Computed values

Task: estimate the DFT-PBEsol result for Mg2Si (Fm-3m) (+1.2% uniaxial strain along [111]).
Answer: lowest optical phonon at the zone centre (negative if imaginary) 253.7 cm⁻¹

Task: estimate the DFT-PBEsol result for hexagonal zinc sulphide.
Answer: calculated band gap 2.2 eV
In the lab, it shows a band gap of 3.91 eV (2H, 2 K, gap at Gamma).

Task: estimate the DFT-PBEsol result for As1 Cu4 Te3 (No. 35).
Answer: net moment 0.0 μB/atom

Q: What does DFT-PBEsol give for delta-titanium dihydride ((001) biaxial strain, ε = -3%) (remark: doubtful)?
A: The resistivity from phonons at 300 K (in the basal plane) is 24.18 μΩ cm, the resistivity from phonons at 300 K (along c) is 31.32 μΩ cm, the electron-phonon coupling constant λ is 0.276 and the electrons' mean free path at 300 K is 6.879 nm.
When unstrained TiH2 (Fm-3m) is measured, the resistivity is 71 μΩ cm (polycrystal, 298 K, AC impedance at 10 Hz).

Q: What does DD-r2SCANH give for orthorhombic perovskite scandium aluminate?
A: The excess of the least direct gap over the band gap by DD-r2SCANH is 0.17 eV.

Task: estimate the PET-MAD-S 1.6 (machine-learned potential) result for Li4 O1 S1 (No. 123).
Answer: volume 11 Å³/atom

Q: What does DFT-r2SCAN give for Pt (platinum) (No. 225)?
A: The elastic constant C44 is 58.86 GPa, the Drude plasma energy (mean over directions) is 8.840 eV, the resistivity times mean free path, ρλ (mean over directions) is 3.610 10⁻¹⁶ Ω m², the Poisson's ratio (Hill average) is 0.410, the longitudinal speed of sound in a polycrystal is 4.020 km/s and the transverse speed of sound in a polycrystal is 1.567 km/s.
Experiment gives it a C44 of 76.5 GPa (single crystal, 300 K), a plasma energy of 5.15 eV (Drude fit by eye to infrared optical constants), a Poisson's ratio of 0.3961 (cubic, 298 K), a longitudinal speed of sound of 3.96 km/s (polycrystal, 293 K) and a transverse speed of sound of 1730 m/s (293 K).

Q: What does DFT-r2SCAN give for Na2CoVO4 (Pc)?
A: The largest atomic moment is 2.30 μB, the magnetisation is 0.22 T and the lead of parallel spins over the best other order is 13 meV per magnetic atom.

Q: What does DFT-r2SCAN give for C1 Li1 (No. 63)?
A: The net moment is 0.0 μB/atom.

Task: estimate the DFT-r2SCAN result for Cs1 Cu1 Hg1 S2 (No. 8).
Answer: density 5.89 g/cm³ and cohesive energy 2.83 eV/atom

Task: estimate the DFT-r2SCAN result for Cr2 H9 Rb3 (No. 160).
Answer: energy of formation -0.2 eV/atom

Task: estimate the SevenNet-0 (machine-learned potential) result for Ag1 Li3 O3 (No. 136).
Answer: lowest optical phonon at the zone centre (negative if imaginary) 71.77 cm⁻¹